Task: estimate the HSE12 result for tetragonal AgMg2BO4 in I-42m.
Answer: computed E_g^dir 4.740 eV and directionally averaged hole effective mass (harmonic mean) 1.258 m_0

Q: What does r2SCAN meta-GGA give for Zn2Al2Se5 in P-3m1?
A: The computed E_g^dir is 1.014 eV.

Experiment gives CdAl2S4 (I-4) a band gap of 3.94 eV (single crystal, 85 K, transmittance and reflectance).
Q: What does DFT (PBEsol) give for tetragonal CdAl2S4 in P-42m?
A: The computed E_g^dir is 2.530 eV.

Q: What does GW (G0W0@HSE06) give for orthorhombic CsRbLi4BiSb in Pmm2 (external pressure of 2 GPa)?
A: The computed E_g^dir is 1.768 eV.

Task: estimate the evGW@r2SCAN result for chalcopyrite-type CuPN2.
Answer: computed E_g^dir 3.506 eV

Task: estimate the HISS result for monoclinic AgNCO in P2_1/m.
Answer: computed E_g^dir 5.337 eV

Task: estimate the B1WC result for monoclinic CsRbThSrS4 in P2/m.
Answer: computed E_g^dir 3.251 eV

In experiments on unstrained SnSe2 (CdI2 type (C6), P-3m1), the smallest direct gap is 1.62 eV (direct transition, optical absorption).
Q: What does GW (G0W0@HSE06) give for CdI2-type SnSe2 ((0001) in-plane biaxial strain of -1.5%)?
A: The computed E_g^dir is 2.075 eV.

In experiments on unstrained SnO2 (rutile, P42/mnm), the band gap is 3.7 eV (0 K).
Task: estimate the LDA (VWN) result for rutile SnO2 in P4_2/mnm (-1.5% [110] uniaxial strain).
Answer: computed E_g^dir 0.973 eV

Task: estimate the SOGGA11-X result for orthorhombic RbNa2P in Pmmn (constrained to the CsNa2P lattice).
Answer: computed E_g^dir 1.989 eV

Task: estimate the HISS result for trigonal BaPbWO6 in P312.
Answer: computed E_g^dir 3.322 eV

Task: estimate the M06 result for monoclinic InGaAl2P2Sb2 in P2 ((001) in-plane biaxial strain of +1.2%).
Answer: computed E_g^dir 1.318 eV

Task: estimate the PBE0 result for rhombohedral Lu2Y2GaN5 in R-3m (constrained to the Lu2In2GaN5 lattice).
Answer: computed E_g^dir 2.680 eV

Task: estimate the HSE12 result for trigonal CsAgHfF6 in P312 (shear strain of +6.75% between the [1-100] and [11-20] directions).
Answer: computed E_g^dir 6.034 eV, strain-induced change in total energy 1.818 meV/atom and tangential stress 0.386 GPa

Q: What does HISS give for rhombohedral CdCN2 in R-3m (uniaxially strained by +1.5% along [11-20], zero transverse strain)?
A: The computed E_g^dir is 4.263 eV.

Q: What does MGGAC give for GeSc4Se7 in P-3m1 (+0.75% uniaxial strain along [11-20])?
A: The computed E_g^dir is 1.953 eV.

Task: estimate the HSE06 hybrid DFT result for the trigonal Cd5ZnSe6 (10-10) surface in P31m (12.8-Å-thick slab).
Answer: computed E_g^dir 2.240 eV

Task: estimate the HISS+SOC result for BaSrTe2O8 in R-3.
Answer: computed E_g^dir 5.677 eV, directionally averaged hole effective mass (harmonic mean) 3.039 m_0, isotropic shear modulus μ (Hill approximation) 12.07 GPa, aggregate Young's modulus Y (VRH) 32.76 GPa, elastic stiffness coefficient c11 60.37 GPa and elastic stiffness coefficient c12 40.14 GPa

Task: estimate the GW (G0W0@r2SCAN) result for monoclinic Mg2Cd4S3Se3 in Cm (constrained to the Mg2Pb4S3Se3 lattice).
Answer: computed E_g^dir 1.474 eV

Q: What does HSE06 hybrid DFT give for Sr3Mg2P4 in C2/m?
A: The computed E_g^dir is 0.527 eV.

Q: What does PBE0-1/3 give for Ga4Al4P5As3 in P3m1?
A: The computed E_g^dir is 3.052 eV.

Task: estimate the RS-DDH result for triclinic C24H18NPS in P-1.
Answer: computed E_g^dir 4.934 eV

Q: What does r2SCAN meta-GGA give for orthorhombic ZnSiPSb in I2_12_12_1 (constrained to the ZnSiPAs lattice)?
A: The computed E_g^dir is 0.558 eV.

Q: What does r2SCAN meta-GGA give for the monoclinic CuCdGaS3 (010) surface in Cm (7.7-Å-thick slab)?
A: The computed E_g^dir is 1.583 eV.

Q: What does HSE06 hybrid DFT give for the (100) surface of BaNiO2 in Cmcm (14.1 Å film)?
A: The computed E_g^dir is 1.685 eV.

Task: estimate the BEEF-vdW result for monoclinic Hf3Ti2S5Se5 in Cm ((010) in-plane biaxial strain of -1%).
Answer: computed E_g^dir 0.155 eV

Q: What does BEEF-vdW give for argyrodite Li6PO5Cl?
A: The computed E_g^dir is 5.587 eV.

Q: What does GW (G0W0@PBE) give for orthorhombic ordered AlP0.25As0.75 in Amm2?
A: The computed E_g^dir is 2.025 eV.

Q: What does HSE06 hybrid DFT give for corundum-type Mg4Ta2O9 (external pressure of 3 GPa)?
A: The computed E_g^dir is 5.981 eV.

Q: What does r2SCANh give for orthorhombic Br in Cmce (external pressure of 2 GPa)?
A: The computed E_g^dir is 2.640 eV.

Q: What does optB88-vdW give for InSeCl in P3m1?
A: The computed E_g^dir is 1.431 eV.

Task: estimate the rMS-RPBEl result for trigonal Rb2NaCoH6 in P-3m1 (shear strain of +3.6% between the [0001] and [1-100] directions).
Answer: computed E_g^dir 2.648 eV